Calculated properties

- tetragonal ordered Hf0.25Zr0.75O2 (space group I-42m, #121): r²SCAN r2SCAN-BTE κ_l ∥ a at 300 K 3.79 W/m·K, r2SCAN lattice thermal conductivity κ_L in the b direction at 300 K from the phonon Boltzmann equation 3.79 W/m·K, r2SCAN BTE lattice thermal conductivity along c at 300 K 3.03 W/m·K, phonon mean-free-path at a normalised accumulated thermal conductivity of 0.5 at 300 K (Peierls–Boltzmann equation, r²SCAN) 1.5 nm, average lattice thermal conductivity κ_L at 300 K without isotope scattering (Boltzmann transport equation, r2SCAN) 3.54 W/m·K, τ_4ph⁻¹/τ_tot⁻¹ for heat-carrying modes (r2SCAN-BTE, T = 300 K) 12.8 %
- HfAsTe (space group Immm): r²SCAN (remark: without scattering by electrons; metallic, and in good metals electrons carry most of the heat; the lattice part leaves out scattering by electrons, so may be too high) r2SCAN-BTE κ_l ∥ a at 300 K 13.28 W/m·K, r2SCAN lattice thermal conductivity κ_L in the b direction at 300 K from the phonon Boltzmann equation 13.92 W/m·K, r2SCAN BTE lattice thermal conductivity along c at 300 K 9.72 W/m·K, average lattice thermal conductivity κ_L at 300 K without isotope scattering (Boltzmann transport equation, r2SCAN) 12.93 W/m·K, lattice thermal conductivity along the most conductive direction at 300 K (r2SCAN) 13.92 W/m·K
- rhombohedral ordered PbTe0.5Se0.5 (space group R-3m, #166): r2SCAN+rVV10 r2SCAN-BTE κ_l ∥ a at 300 K 1.12 W/m·K, r2SCAN lattice thermal conductivity κ_L in the b direction at 300 K from the phonon Boltzmann equation 1.12 W/m·K, r2SCAN BTE lattice thermal conductivity along c at 300 K 1.26 W/m·K, phonon mean-free-path at a normalised accumulated thermal conductivity of 0.5 at 300 K (Peierls–Boltzmann equation, r²SCAN) 4.3 nm, average lattice thermal conductivity κ_L at 300 K without isotope scattering (Boltzmann transport equation, r2SCAN) 1.17 W/m·K, τ_4ph⁻¹/τ_tot⁻¹ for heat-carrying modes (r2SCAN-BTE, T = 300 K) 15.0 %; vs experiment: PbTe0.5Se0.5 (alloy, Fm-3m): thermal conductivity = 0.88 W/(m K) (295 K, less the electrons' part)
- orthorhombic SrZrSe3 (strontium zirconium selenide) (space group Pnma, #62): r²SCAN r2SCAN-BTE κ_l ∥ a at 300 K 0.98 W/m·K, r2SCAN lattice thermal conductivity κ_L in the b direction at 300 K from the phonon Boltzmann equation 2.48 W/m·K, r2SCAN BTE lattice thermal conductivity along c at 300 K 0.84 W/m·K, phonon mean-free-path at a normalised accumulated thermal conductivity of 0.5 at 300 K (Peierls–Boltzmann equation, r²SCAN) 8.0 nm, average lattice thermal conductivity κ_L at 300 K without isotope scattering (Boltzmann transport equation, r2SCAN) 1.45 W/m·K, τ_4ph⁻¹/τ_tot⁻¹ for heat-carrying modes (r2SCAN-BTE, T = 300 K) 10.2 %